First-principles data

CrMnI₄ (P2₁2₁2); r²SCAN+U+rVV10; mean atomic volume: 34 Å^3/atom
TiSeS (P3̄m1); r²SCAN+rVV10; mean atomic volume: 21 Å^3/atom
PdLiTe (F4̄3m); r²SCAN; mean atomic volume: 20 Å^3/atom
wurtzite MgSe (P6₃mc); PET-OMAD-S (machine-learned potential); mean atomic volume: 26 Å^3/atom
calcite (CaCO₃), +0.8% biaxial strain parallel to (0001); PET-OMAD-S (machine-learned potential); mean atomic volume: 12 Å^3/atom [measured: unstrained CaCO3 (R-3c): volume 12.27 Å³/atom (diffraction)]
TaLaNaKO₅ (P4/nmm); r²SCAN; mean atomic volume: 15 Å^3/atom
WVNbSe₈ (Cm); PET-MAD-S 1.6 (machine-learned potential) (remark: doubtful: it relaxed to a cell whose proportions differ from the given one's by over 8%); mean atomic volume: 33 Å^3/atom
Cu₉Tl₂Se₆ (P4/mmm); r²SCAN+rVV10; mean atomic volume: 18 Å^3/atom
Hf₂SrO₄F₂ (Pbcn); r²SCAN+rVV10; mean atomic volume: 14 Å^3/atom
CrO₃ (P1̄); r²SCAN+rVV10; mean atomic volume: 13 Å^3/atom [measured: CrO3 (Ama2): volume 14.71 Å³/atom (diffraction)]
NaLuMnSc2F12 (P1); r²SCAN; mean atomic volume: 11 Å^3/atom
TiLi₃O₃F (Pmn2₁); r²SCAN; mean atomic volume: 11 Å^3/atom
Rb2K2AuSb (P-6m2); r²SCAN+rVV10; mean atomic volume: 38 Å^3/atom
Pb (Fm-3m); PET-OMAD-S (machine-learned potential); mean atomic volume: 30 Å^3/atom [measured: volume 30.32 Å³/atom (diffraction)]
Hg₂OCl (P1̄); r²SCAN+D4; mean atomic volume: 24 Å^3/atom [measured: Hg2OCl (C2/c): volume 20.13 Å³/atom (diffraction)]
PtLi₂Ge (F4̄3m); r²SCAN+rVV10; mean atomic volume: 13 Å^3/atom
B2 YRh; optB88-vdW; mean atomic volume: 20 Å^3/atom [measured: volume 19.77 Å³/atom (diffraction)]
zinc-blende InP (F4̄3m); PET-OMat-S+D3(BJ) (machine-learned potential); mean atomic volume: 26 Å^3/atom [measured: volume 25.41 Å³/atom (diffraction)]
SnCaSrO₄ (P2₁); r²SCAN; mean atomic volume: 14 Å^3/atom
CsZrO₅H₅ (Cm); r²SCAN; mean atomic volume: 11 Å^3/atom
Pb₂BaAs₂ (R3̄m); r²SCAN+rVV10; mean atomic volume: 32 Å^3/atom
CoCsO₂ (C2/c); r²SCAN+U; mean atomic volume: 20 Å^3/atom
Sc₂LiBCl₂ (P3̄m1); r²SCAN; mean atomic volume: 17 Å^3/atom
zinc-blende BP; GFN1-xTB (tight binding); mean atomic volume: 12 Å^3/atom [measured: volume 11.68 Å³/atom (diffraction)]
zinc-blende GaAs (F4̄3m), +1.2% uniaxial deformation along [110]; GGA-PBEsol; mean atomic volume: 23 Å^3/atom [measured: unstrained GaAs (F-43m): volume 22.59 Å³/atom (diffraction)]
wurtz-stannite CdLi₂GeS₄; HSEsol; mean atomic volume: 21 Å^3/atom [measured: volume 21.10 Å³/atom (296 K, diffraction)]
PaF5 (P4/nbm); r²SCAN+rVV10; mean atomic volume: 12 Å^3/atom
Zn₉Mo (R3̄m); r²SCAN; mean atomic volume: 14 Å^3/atom
rhombohedral SbI₃; r²SCAN+D4; mean atomic volume: 42 Å^3/atom [measured: volume 42.20 Å³/atom (diffraction)]
rock-salt YN (Fm-3m); PET-OMAD-S (machine-learned potential); mean atomic volume: 14 Å^3/atom [measured: volume 14.65 Å³/atom (diffraction)]
Zn₃PbSeSTe₂ (Cm); GGA-PBE; mean atomic volume: 28 Å^3/atom
MnSmLiO₄ (I4mm); r²SCAN; mean atomic volume: 11 Å^3/atom